First-principles data

Crystal & Symmetry & Case & Functional & Remark & Theoretical band gap [eV] & observed \\
\hline
orthorhombic NbRhS$_4$ & Pmn2$_1$ & - & hybrid DFT (HSE06) & - & 0.84 & - \\
tetragonal N$_2$RbV & I$\bar{4}$2d & - & hybrid DFT (HSE06) & - & 1.37 & - \\
CaMg6VO8 & P4/mmm & - & r2SCAN+U & - & 2.27 & - \\
chopinite trimagnesium phosphate & - & - & hybrid DFT (HSE06) & - & 7.05 & - \\
monoclinic Bi$_3$Cr$_4$O$_{12}$Y & Pm & - & hybrid DFT (HSE06) & - & 3.74 & - \\
Cs3Cu5O4 & P21/c & - & hybrid DFT (HSE06) & - & 3.10 & - \\
cubic AuBiPd$_2$ & Fm$\bar{3}$m & - & r2SCAN+SOC & - & 0.00 & - \\
tetragonal Cs$_4$N$_8$TaV$_3$ & P$\bar{4}$m2 & - & DFT (PBEsol) & - & 0.80 & - \\
monoclinic MgBr$_2$·4H$_2$O & P2$_1$/c & - & hybrid DFT (HSE06) & - & 5.89 & - \\
monoclinic AlB$_2$O$_6$Ti & P2/c & - & r2SCAN+U & - & 1.68 & - \\
trigonal Cu$_2$DyO$_4$Tb & P$\bar{3}$m1 & - & hybrid DFT (HSE06) & 4f levels left out & 3.92 & - \\
rhombohedral Cs$_2$O$_{12}$Po$_3$Ti & R$\bar{3}$m & - & hybrid DFT (HSE06) & - & 1.46 & - \\
tetragonal Al$_3$CuNiRu & P4mm & - & HSEsol & - & 0.00 & - \\
monoclinic zirconium titanate (ZrTiO$_4$) & P2/c & - & hybrid DFT (HSE06) & - & 4.75 & ZrTiO4 (alloy, Pbcn): band gap 3.65 eV (diffuse reflectance at room temperature) \\
triclinic C$_{14}$H$_{12}$CoN$_2$O$_{10}$ & P$\bar{1}$ & under 2 GPa & LC-ωPBE & - & 7.84 & - \\
tetragonal AlInP$_2$ & I$\bar{4}$2d & start: r²SCAN & GW (G0W0@r2SCAN) & - & 2.52 & Al0.5In0.5P (alloy, F-43m): smallest direct gap 2.61 eV (film, 6e+17 carriers per cm³, p-type cladding layer in laser structure, photoreflectance) \\
Au5Si2Bi2 & P-1 & - & DFT (r2SCAN) & - & 0.00 & - \\
Mg3ZnSTeSe2 & Amm2 & on the lattice of Cd3ZnSTeSe2 & DFT (PBEsol) & - & 0.70 & - \\
Ag2MnP2S6 & C2/c & - & hybrid DFT (HSE06) & - & 3.26 & - \\
orthorhombic CsF$_6$Hg$_2$Na & Pmc2$_1$ & - & hybrid DFT (HSE06) & - & 3.07 & - \\
trigonal Ba$_2$O$_2$SeTeZn$_2$ & P3m1 & (11$\bar{2}$0) surface plane, film 4.2 angstroms in thickness & HISS+SOC & - & 3.65 & - \\
Y3Sc5S8 & R-3m & - & hybrid DFT (HSE06) & - & 0.00 & - \\
monoclinic BaMo$_2$O$_8$Sr & Pm & -0.8% equibiaxial strain in (100) & hybrid DFT (HSE06) & - & 5.68 & BaMo2O8Sr (alloy, I41/a): band gap 4.71 eV (nanostructure, UV-visible absorption) \\
monoclinic AuCdTi$_2$ & P2$_1$/m & SL with (m, n) = (4, 4) & DFT (r2SCAN) & - & 0.00 & - \\